Formula  Symmetry  Case  Method  Remark  Result  observed
stannite Cu<sub>2</sub>ZnSiTe<sub>4</sub>  I-42m, no. 121  Mg<sub>Cu</sub>, under the most favorable growth conditions for the defect  r2SCAN+rVV10 with HSE06 band edges  further charges may be stable  midgap formation energy 0.93 eV  -
ScPtGe  Pnma, no. 62  -  r²SCAN  -  shear modulus 54 GPa; E 144 GPa  -
Y<sub>2</sub>ScHfP<sub>4</sub>  P2/m, no. 10  -  r²SCAN  -  ρ × λ (worst axis) 23.7 ×10⁻¹⁶ Ω m²  -
WB<sub>4</sub> (tungsten tetraboride)  P6<sub>3</sub>/mmc, no. 194  (10-10) surface plane, 5.1 Å thin film  HSE  doubtful: it includes the strain energy of another functional's geometry  surface energy γ 3.01 J/m²  -
LiIO<sub>2</sub>F<sub>2</sub>  Cmcm, no. 63  -  r2SCAN shifted to the HSE06 gap  -  a-axis refractive index at 589 nm 1.79; n (E ∥ b, λ = 589 nm) 1.68; refractive index for 589 nm light polarised parallel to the c-axis 1.95  -
MgGa<sub>2</sub>S<sub>4</sub> (magnesium gallium sulfide)  Cmcm, no. 63  -  GGA-PBEsol  -  bulk elastic modulus 86 GPa  -
3R-CuRhO<sub>2</sub>  -  -  HSE  -  computed energy band gap 2.25 eV  band gap = 1.9 eV (3-layer polytype, powder, absorption edge in diffuse reflectance)
L12 titanium trialuminide  -  Nb<sub>Ti</sub>, 1 out of 8  GGA-PBEsol  -  substitution energy E<sub>sub</sub> 0.43 eV  -